* non-crystalline La₀.₄₄Al₀.₃₃Zr₀.₁₆Hf₀.₀₇O₁.₆₁₅: r²SCAN with HSE06's shift (remark: a learned potential made the glass) calculated Tauc gap 5.45 eV, refractive index at 633 nm 1.978
* LiHCO3 [P-1]: r²SCAN+rVV10 shifted to the HSE06 gap refractive index at long wavelengths 1.52, electronic permittivity 2.33, refractive index at 589 nm 1.54, birefringence at long wavelengths 0.240, birefringence at 589 nm 0.249, Abbe number 74
* gamma′-Fe4N [Pm-3m]: PBE+U volume 13 Å³/atom; vs measured: Fe4N (P-43m): volume 10.89 Å³/atom (diffraction)
* (0 1 0) K₃Ta₂AsS₁₁ surface [Cc], S-terminated, with 2 K beneath, from the bulk band edges: r2SCAN surface electron affinity 2.9 eV
* AgIn₅S₈ [P4̄2m]: r²SCAN+rVV10 and r²SCAN electron Frohlich coupling 0.766, electron polaron binding 20 meV, electron polaron mass 0.23 m_e, hole Frohlich coupling 2.57, hole polaron binding 68 meV, hole polaron mass 3.8 m_e
* HfZr₄Zn₅ [P4/mmm]: r2SCAN bulk modulus 117 GPa
* Ge5Si11 [P1], C on Ge's site, site 1a at 0 0 0, in the growth that favours it most: r²SCAN with HSE06 band edges formation energy with Fermi level in mid gap 2.29 eV
* cubic antiperovskite Ca₃SnO, vacant Ca site, growth conditions most conducive to defect formation: r²SCAN with HSE06 band edges formation energy with Fermi level in mid gap 0.47 eV
* Cd₃Hg₅Te₈ [Cm], neutral vacant Te site (site 5 of 8), 32-atom supercell: r2SCAN mean outward shift of the defect site's first shell of neighbours -0.265 Å, largest shift of a host atom 2.380 Å
* Ni₈N [Fm3̄m], Co replacing Ni (13-fold site), on 1 of 32 sublattice sites: HSE06 (remark: doubtful: it includes the strain energy of another functional's geometry) substitution energy -2.6 eV
* YZrNi₈B₂ [P6/mmm]: r2SCAN shear modulus 87.0 GPa, Young's modulus 226 GPa, Poisson ratio 0.30, density 7.86 g/cm³, hydrostatic bulk modulus 189 GPa, universal anisotropy index 0.04
* V₄CP₃ [P6₃/mmc]: anisotropic Eliashberg theory in PBEsol superconducting temperature by anisotropic Eliashberg theory 0.0 K